We ran PET-MAD, harmonic (on a structure that the potential relaxed and DFT didn't) on SrAgAs in P6₃/mmc (element: Sr) and found that its edge ratio ν_high/ν_low of the lowest-lying vibrational band gap predicted by an ML potential (1 for a gapless spectrum) is 1.07, its EZP (ML potential) is 20.6 meV atom⁻¹, its vibrational entropy at 298 K from a machine-learning potential is 129.3 J/(mol K), its harmonic phonon heat capacity at 298 K calculated with a machine-learned potential is 72.9 J/(mol K), its centroid of the Sr partial VDOS from a machine-learned force field (MLFF) is 103 cm^-1 and its 1D u_rms (Sr, 298 K, ML potential) is 0.105 Å.

We ran PET-OMAD-S (machine-learned potential) on defect chalcopyrite HgGa₂Te₄ and found that its lowest Γ-point phonon frequency excluding acoustic modes (imaginary reported as negative) is 40.70 cm^-1, its linear CTE α_avg (300 K) is 8.665 10⁻⁶/K, its Grüneisen coefficient at a temperature of 300 K is 0.577, its isobaric heat capacity at 300 K is 170.03 J/(mol K) and its absolute entropy at 298.15 K is 319.69 J/(mol K).

We ran PBEsol, harmonic on Ca₃Cd₂ in P4/mbm and found that its ratio of upper to lower edge frequency of the lowest phonon band gap (PBEsol, 1 if no gap) is 1, its E_ZPE from PBEsol phonons is 19.6 meV atom⁻¹ and its vibrational entropy at 298 K (PBEsol) is 223.0 J/(mol K).

When PtHg₂ in P4/mmm is calculated with PET-OMAD-S (machine-learned potential), the absolute entropy at 298.15 K is 152.58 J/(mol K).

When rock-salt CaS in Fm3̄m (at 2 GPa) is calculated with PET-OMAD-S (machine-learned potential), the linear CTE α_avg (300 K) is 13.47 10⁻⁶/K, the Grüneisen coefficient at a temperature of 300 K is 1.508, the isobaric heat capacity at 300 K is 46.58 J/(mol K) and the absolute entropy at 298.15 K is 54.64 J/(mol K). When CaS (Fm-3m) at ambient pressure is measured, the heat capacity is 47.4 J/(mol K) (300 K) and the standard entropy is 13.5 cal/(mol K) (crystalline solid, 298.15 K, low-temperature calorimetry). When CaS (rock salt, Fm-3m) at ambient pressure is measured, the linear thermal expansion coefficient is 17 10⁻⁶/K (298 K).

When Lu3Pd3Bi2As in P-62m is calculated with PBEsol, quasi-harmonic to first order, at constant pressure, with the electrons' part, if any, the isobaric heat capacity Cp at 300 K (PBEsol) is 230.4 J/(mol K).

When SrCdO₂ in Pmmm is calculated with a learned potential, harmonic, on a structure that the potential relaxed and DFT didn't, the edge ratio ν_high/ν_low of the lowest-lying vibrational band gap predicted by an ML potential (1 for a gapless spectrum) is 1, the EZP (ML potential) is 43.3 meV atom⁻¹ and the vibrational entropy at 298 K from a machine-learning potential is 110.0 J/(mol K).

When SrBr₂ in C2/m is calculated with r2SCAN, harmonic, at constant volume, the r2SCAN harmonic phonon heat capacity at 298 K is 73.2 J/(mol K). Measurements on SrBr2 (P4/n) find a heat capacity of 75.3 J/(mol K) (298 K).